{"formula": "C2H6N4S", "sg": "P-1, triclinic", "expt.": "volume 10.90 Å³/atom (100 K, diffraction)", "xc": "r2SCAN+rVV10", "atomic volume [Å³ per atom]": 10.4}
{"formula": "Hf2S2Se4V", "sg": "Cm, monoclinic", "case": "-1% biaxial strain in the (001) plane", "xc": "r2SCAN+D3(BJ)", "atomic volume [Å³ per atom]": 22.3}
{"formula": "CCr6", "sg": "C2/m, monoclinic", "xc": "r2SCAN meta-GGA", "atomic volume [Å³ per atom]": 11.5}
{"formula": "cubic copper(I) nitride", "expt.": "volume 13.87 Å³/atom (diffraction)", "xc": "rVV10", "atomic volume [Å³ per atom]": 14.3}
{"formula": "CoGaIrSc", "sg": "F-43m, cubic", "xc": "r2SCAN meta-GGA", "atomic volume [Å³ per atom]": 14.4}
{"formula": "Au2AgZn", "sg": "P4/mmm", "xc": "MS-B86bl", "atomic volume [Å³ per atom]": 16.3}
{"formula": "IrOsY", "sg": "Amm2, orthorhombic", "xc": "r2SCAN meta-GGA", "atomic volume [Å³ per atom]": 17.9}
{"formula": "CoIrNb", "sg": "P6_3/mmc, hexagonal", "case": "at 4 GPa", "xc": "HSE06 hybrid DFT", "atomic volume [Å³ per atom]": 13.4}
{"formula": "BaHg2Te4Zn", "sg": "I-42m, tetragonal", "xc": "r2SCAN+rVV10", "atomic volume [Å³ per atom]": 32.4}
{"formula": "Ag2ZnGeTe4", "sg": "Pc", "xc": "HSE06+D3", "atomic volume [Å³ per atom]": 29.1}
{"formula": "CoCr2Ni9", "sg": "P4/mmm, tetragonal", "xc": "r2SCAN meta-GGA", "atomic volume [Å³ per atom]": 10.9}
{"formula": "BaMgZn2", "sg": "R3m, rhombohedral", "xc": "DFT (PBEsol)", "atomic volume [Å³ per atom]": 26.4}
{"formula": "cubic SrZrO3", "sg": "Pm-3m", "expt.": "SrZrO3 (Pnma): volume 13.79 Å³/atom (diffraction)", "xc": "MACE-MPA-0 (machine-learned potential)", "atomic volume [Å³ per atom]": 14.8}
{"formula": "AcNaSeSr2Te3", "sg": "Pm, monoclinic", "xc": "MACE-MPA-0 (machine-learned potential)", "atomic volume [Å³ per atom]": 35.7}
{"formula": "K3LaSb2O6", "sg": "P-3m1", "xc": "r2SCAN meta-GGA", "atomic volume [Å³ per atom]": 20.0}
{"formula": "C6H21GaN3P", "sg": "Cc", "xc": "HSE06+D3(BJ)", "remark": "doubtful: the cell isn't fully relaxed", "atomic volume [Å³ per atom]": 8.8}
{"formula": "InLa6Sn2", "sg": "P-62m, hexagonal", "xc": "DFT (PBEsol)", "atomic volume [Å³ per atom]": 32.0}
{"formula": "Mg2Ni3Sb", "sg": "R-3m, rhombohedral", "xc": "r2SCAN meta-GGA", "atomic volume [Å³ per atom]": 14.9}
{"formula": "TlSe-type In0.5Ga0.5Se", "case": "+3.6% biaxial strain in the (001) plane", "xc": "PET-OMat-S (machine-learned potential)", "atomic volume [Å³ per atom]": 28.5}
{"formula": "Au4GaMn", "sg": "Cmmm, orthorhombic", "xc": "HSE12", "atomic volume [Å³ per atom]": 17.0}
{"formula": "O14P2Pb3TeZn3", "sg": "P321, trigonal", "expt.": "volume 13.74 Å³/atom (293 K, diffraction)", "xc": "r2SCAN meta-GGA", "atomic volume [Å³ per atom]": 13.8}
{"formula": "PmBiO4", "sg": "C2/c", "xc": "r2SCAN meta-GGA", "atomic volume [Å³ per atom]": 14.0}
{"formula": "beta-lead dioxide", "case": "+1% biaxial strain in the (110) plane", "expt.": "unstrained PbO2 (P42/mnm): volume 13.88 Å³/atom (diffraction)", "xc": "DFT (PBEsol)", "atomic volume [Å³ per atom]": 14.4}
{"formula": "Se4Sr2Zr", "sg": "Pbam, orthorhombic", "xc": "r2SCAN+rVV10", "atomic volume [Å³ per atom]": 28.1}